Simulation summary

[DFT-r2SCAN] rhombohedral MnSb7 in R-3m: mean atomic volume = 27.8 A^3/atom
[DFT-r2SCAN] tetragonal Hf4FeZn3 in P4/mmm, FM ordering: mean atomic volume = 17.2 A^3/atom
[DFT-r2SCAN] ScPdHg2 in Fm-3m: mean atomic volume = 18.9 A^3/atom
[DFT-r2SCAN] orthorhombic Ca5Al2Si2N8 in Pbcn: mean atomic volume = 12.9 A^3/atom
[DFT-r2SCAN] orthorhombic SrZn2O3 in Cmc2_1: mean atomic volume = 14.2 A^3/atom
[PET-MAD-S 1.6 (machine-learned potential)] monoclinic MoWPt4 in C2/m, ε_biax = -1.6% in the (100) plane: mean atomic volume = 14.8 A^3/atom
[r2SCAN+U] MgTiW(PO4)3 in Cc: mean atomic volume = 12.6 A^3/atom
[DFT-r2SCAN] Y3LuGa2B2 in Cm: mean atomic volume = 19.8 A^3/atom
[SevenNet-l3i5 (machine-learned potential)] cubic TiNiAgAl in F-43m, P = 8 GPa: mean atomic volume = 13.5 A^3/atom
[DFT-PBEsol] rock-salt AgCl in Fm-3m: mean atomic volume = 20.2 A^3/atom; vs experiment: volume 21.33 Å³/atom (diffraction)
[DFT-r2SCAN] tetragonal Zn2HfO4 in P4_122: mean atomic volume = 11.7 A^3/atom
[DFT-r2SCAN] Zr2Nb3Ga4 in P21/c: mean atomic volume = 17.9 A^3/atom
[DFT-r2SCAN] ScPd2Zn in I4/mmm: mean atomic volume = 15.6 A^3/atom
[optB88-vdW] LaCo2B2 in I4/mmm: mean atomic volume = 13.3 A^3/atom
[DFT-r2SCAN] tetragonal Zn2In2Ga in P4/mbm: mean atomic volume = 20.2 A^3/atom
[DFT-r2SCAN] orthorhombic strontium gallate in Ama2: mean atomic volume = 14.7 A^3/atom; vs experiment: SrGa2O4 (P21/c): volume 14.42 Å³/atom (diffraction)
[r2SCAN+rVV10] cubic helium in Fm-3m: mean atomic volume = 66.4 A^3/atom
[DFT (LDA)] TiSn2Se6 in C2/m: mean atomic volume = 23.9 A^3/atom
[DFT-PBEsol] tetragonal Hf3ZrO8 in P-4m2: mean atomic volume = 10.9 A^3/atom
[MACE-MPA-0 (machine-learned potential)] Zr2RuGe2 in P4/mbm, +1% uniaxial strain along [110] (remark: doubtful: it relaxed to a cell whose proportions differ from the given one's by over 8%): mean atomic volume = 17.6 A^3/atom
[PET-OMat-S (machine-learned potential)] rhombohedral Be2Cd3Se2Te3 in R3m: mean atomic volume = 28.2 A^3/atom
[DFT-r2SCAN] orthorhombic NbFeSi in Pnma: mean atomic volume = 13.9 A^3/atom
[PET-MAD-S 1.6 (machine-learned potential)] monoclinic MgCu2SiSSe3 in Cm, ε_biax = +1.6% in the (001) plane: mean atomic volume = 21.3 A^3/atom
[DFT-r2SCAN] rhombohedral MgAl2TiO6 in R3, -3.6% uniaxial deformation along [0001]: mean atomic volume = 9.1 A^3/atom